Calculated properties

Formula; Space group; Case; Method; Remark; Result; experiment
cuprous bromide-IV; P4/nmm; -; r²SCAN+rVV10; -; "electron mass (in the ab plane) 0.26 m_e; electron mass (along c) 0.30 m_e"; CuBr (F-43m): electron mass = 0.21 m_e (quoted handbook value), electron mass = 0.28 m_e (from exciton shifts and reduced mass 0.23, exciton band shift ratio)
yavapaiite-type BaGe(PO4)2; -; Cl_O, site 4i at 0.32 0 0.88; r²SCAN with HSE06 band edges; -; "zero phonon line (hole capture at charge -1) 4.07 eV; relaxation energy (hole capture at charge -1) 1.67 eV; mean phonon energy (hole capture at charge -1) 64 meV; lower bound on the Huang Rhys factor (hole capture at charge -1) 26.3; classical barrier to nonradiative capture (hole capture at charge -1) 0.86 eV; emission peak if radiative (hole capture at charge -1) 2.40 eV"; -
pyrochlore Y2Pt2O7; -; -; r²SCAN; -; "shear modulus 103 GPa; Young's modulus 266 GPa"; -
YInS3; Pnma; neutral In vacancy, In-rich; r²SCAN; -; formation energy 4.0 eV; -
Mn4Pd3Ni; P4/mmm; -; HSE06; -; magnetic moment 2.4 μB per atom; -
vacancy-ordered double perovskite rubidium hexabromopalladate; -; -; r²SCAN+rVV10; without LO-TO splitting; highest zone-center phonon 258 cm⁻¹; -
PdF5; C2/c; -; r²SCAN+rVV10; may be too low, without LO-TO splitting; highest phonon frequency 676 cm-1; -
Zr2NbMo5; C2/m; -; PBEsol; -; "lowest optical phonon at the zone centre (negative if imaginary) 135.9 cm⁻¹; electron-phonon coupling constant λ 0.546; electrons' mean free path at 300 K 7.063 nm"; -
MgGa3Al2; Cmmm; -; r²SCAN; -; "permittivity at 633 nm (ε1) -51; permittivity at 633 nm (ε2) 33"; -
rubidium hexafluoroplatinate(IV) (Rb2PtF6); P-3m1; -; r²SCAN; -; "energy above hull 0.0 meV/atom; cohesive energy 3.77 eV/atom; density 5.45 g/cm³; formation energy with spin-orbit coupling -2.407 eV/atom"; -
C21H18Si; P-1; -; r²SCAN+rVV10; -; mean Bader charge (Si) 2.91 e; -
GdBiO4; P21/c; -; r²SCAN; -; "quadrupole coupling size (Bi) 121 MHz; highest NQR line (Bi) 19.8 MHz"; -